First-principles data

Formula & Space group & Case & experiment & Theory & Remark & Result \\
\hline
BiLaSr & I4/mmm, tetragonal & - & - & r²SCAN & the magnetic order is undecided & maximum local magnetic moment 0.39 μ_B; saturation magnetization 0.07 T; abs((N_↑ − N_↓)/(N_↑ + N_↓)) at EF 28 %; FM stabilisation energy against the most favourable competing order 0.0 meV per magnetic atom \\
GdIn2Ni & Cmcm, orthorhombic & - & - & r²SCAN & - & ωp 3.68 eV; vF,rms 5.03 ×10⁵ m/s; ρ0λ product 19.5 ×10⁻¹⁶ Ω m²; ωp,min 3.50 eV; maximum Drude plasma frequency 3.97 eV; ρλ product along the best axis 17.2 ×10⁻¹⁶ Ω m² \\
Sr2BiRhO5 & Pnma & - & - & r2SCAN+rVV10 & - & magnetic moment 0.00 μB per atom \\
ScGeNbO6 & P42nm & - & - & r²SCAN & - & powder SHG coefficient 4.14 pm/V; maximum SHG coefficient d for parallel pump and harmonic polarizations 7.28 pm/V; Miller's delta 0.070 pm/V \\
CrF6La & R-3m, rhombohedral & - & - & HSE & - & calculated lowest direct bandgap 5.89 eV \\
CaMgCuAl & C2/m & - & - & r²SCAN & - & N_3d(EF) of Ca in states/(eV·Ca atom) 0.65; N_3d(EF) of Cu in states/(eV·Cu atom) 0.12; N_3p(EF) of Al in states/(eV·Al atom) 0.83 \\
Pt8SbY2 & Amm2, orthorhombic & - & - & r²SCAN & - & real part of the relative permittivity at 633 nm -5.1; Im(ε) at 633 nm 21 \\
La3Ru2Sn3 & C2/m & - & - & r²SCAN & - & mean density of states in a window of roughly ±0.2 eV centred on EF 0.549 states/eV per atom; Voigt–Reuss–Hill shear modulus 33.94 GPa; Young's modulus E in the Hill approximation 87.51 GPa; ν_VRH 0.289; longitudinal sound speed in the polycrystalline material 3.839 km/s; S-wave velocity of the polycrystalline material 2.091 km/s \\
Ti4CO5 & C2/m & wavelength: 633, thickness: 10 & - & GGA-PBEsol & - & smallest eigenvalue of the plasma frequency tensor 1.68 eV; ratio of the two largest principal plasma energies (smaller/larger) 0.86; reflectivity at 633 nm 20 %; −ε′/ε″ (633 nm) 0.00; L* value 52; a* (CIE 1976 L*a*b*) 4 \\
MgSe0.889Te0.111 & F-43m, cubic & disordered solid solution & - & r2SCAN+rVV10 & - & V/N 26.8 Å3/atom \\
TbB3O6 & Pbcn & - & - & HSE & 4f levels left out & calculated lowest direct bandgap 7.28 eV \\
Ge11O24Pt & C2, monoclinic & - & - & r2SCANh & - & calculated energy band gap 3.40 eV \\
Au3In5Sb & Imm2 & - & - & PET-OMAD-S (machine-learned potential) & - & V/N 23.7 Å3/atom \\
C15 NbCo2 & Fd-3m & - & - & TASK & - & mean density of states in a window of roughly ±0.2 eV centred on EF 1.403 states/eV per atom \\
ordered Sn0.875Ge0.125O2 & Immm, orthorhombic & Cl_O center, site 8l at 0 0.19 0.38 & - & HSE & - & (+1/0) CTL above the VBM 2.81 eV; donor ionization energy (+1/0) 0.02 eV \\
ordered YGa0.2Al0.8 & P4/mmm, tetragonal & - & - & r²SCAN & - & real part of the relative permittivity at 633 nm -1.7; Im(ε) at 633 nm 32 \\
CoGaMnRh & F-43m, cubic & - & - & r²SCAN & - & theoretical density 9.14 g/cm3; decomposition energy ΔEd (compound minus competing phases) 42 meV atom⁻¹; cohesion energy 4.49 eV per atom; density of states at the Fermi energy 0.31 per eV per atom \\
PbPt2O4 & P-1 & (001) surface, ending in half a plane of Pt over Pb & - & r²SCAN & - & outward shift δz of outer Pt atoms with respect to mid-slab -0.17 Å \\
TiSnSe3 & P21/m & - & - & r2SCAN+rVV10 & - & formation energy from the elements -0.89 eV per atom \\
AuBC4N4 & P-43m & - & - & WC & - & V/N 18.1 Å3/atom \\
Ba2MgAs2 & Cmc21 & C on As's site, site 4a at 0 0.17 0.71 & - & r2SCAN+rVV10 with HSE06 band edges & - & ZPL for capture of a valence-band hole (initial charge state -1) 0.87 eV; reorganisation energy λ for hole capture by a centre of charge -1 0.41 eV; mean phonon energy ħω for hole capture at q = -1 21 meV; Huang–Rhys factor (lower bound) for hole capture in the -1 charge state 19.5; classical barrier for nonradiative hole capture in charge state -1 0.12 eV; vertical emission energy for radiative hole capture by the -1 state 0.45 eV \\
MnZn15 & P-6m2, hexagonal & - & - & r²SCAN & - & distance between the nearest manganese and zinc atoms 2.66 Å; first-neighbor distance r(Zn–Zn) 2.66 Å \\
As2TeZr & Pm, monoclinic & - & - & r2SCAN+rVV10 & - & first-neighbor distance r(As–As) 2.48 Å; distance between the nearest zirconium and arsenic atoms 2.76 Å; distance between the nearest zirconium and tellurium atoms 2.96 Å \\
AgCdCuSe4Si & I-4, tetragonal & (1 1 0) surface & - & r²SCAN & - & surface energy 0.49 J/m2 \\
Al3Ge2NiY3 & P-62m, hexagonal & - & - & r²SCAN & - & K0 93 GPa \\
InNbO4 & P2/c & - & a = 4.843, b = 5.771, c = 5.149 Å (powder X-ray diffraction at ambient conditions, on the paper's own axes) & r²SCAN & - & unit-cell edge length a 4.858 Å; cell length b 5.798 Å; lattice constant c 5.154 Å; theoretical density 6.218 g/cm3; average nearest-neighbour interatomic distance 1.955 Å; interaxial angle β in the conventional cell 91.02 deg \\
ordered Hg0.2Cd0.8Se & R3m, rhombohedral & mobile holes (h⁺) & - & r2SCAN+SOC & The undoped crystal's own electrons and holes change the coefficient by 10 μV/K or more up to 10¹⁸ per cm³ at 600 K and up to 10¹⁹ at 900 K, and the second set's often at heavier doping and lower temperature too. Those values, of which some even have their sign reversed, hang on the gap, and on giving electrons and holes the same relaxation time. r2SCAN usually makes a gap too narrow. HSE06 gives these bands a gap of 0.86 eV & maximum S²σ/τ at 300 K 3.2 ×10¹⁰ W/(m K² s) \\
Mg2Ir5AlB2 & P4/mbm & holes & - & r2SCAN+SOC & The undoped crystal's own electrons and holes change the coefficient by 10 μV/K or more up to 10²¹ per cm³ at 300 K, up to 10²¹ at 600 K and up to 10²¹ at 900 K, and the second set's often at heavier doping and lower temperature too. Those values hang on the overlap, and on giving electrons and holes the same relaxation time. r2SCAN can close a real gap & S (900 K, doping 1e+18 cm⁻³) 12 uV/K; S (900 K, doping 1e+19 cm⁻³) 12 uV/K; S (900 K, doping 1e+20 cm⁻³) 12 uV/K; S (900 K, doping 1e+21 cm⁻³) 10 uV/K \\
ordered GeS0.25Se0.5Te0.25 & R3m, rhombohedral & - & - & HSE & - & formation energy from the elements -0.12 eV per atom \\
Cs3Se8UY3 & R-3m, rhombohedral & - & - & r2SCAN+rVV10 & - & distance between the nearest uranium and selenium atoms 2.86 Å; distance between the nearest yttrium and selenium atoms 2.87 Å; distance between the nearest cesium and selenium atoms 3.59 Å \\
AgAsKRb & P2_1/m, monoclinic & - & - & r²SCAN & doubtful & directional harmonic mean hole mass ⟨1/mh*⟩⁻¹ 2.704 m₀ \\
GeO6S2 & P2_1/c, monoclinic & As_Ge center & - & r2SCAN with HSE06 band edges & - & (+1/−1) CTL above the VBM 2.84 eV; (+1/−1) CTL below the CBM 2.23 eV \\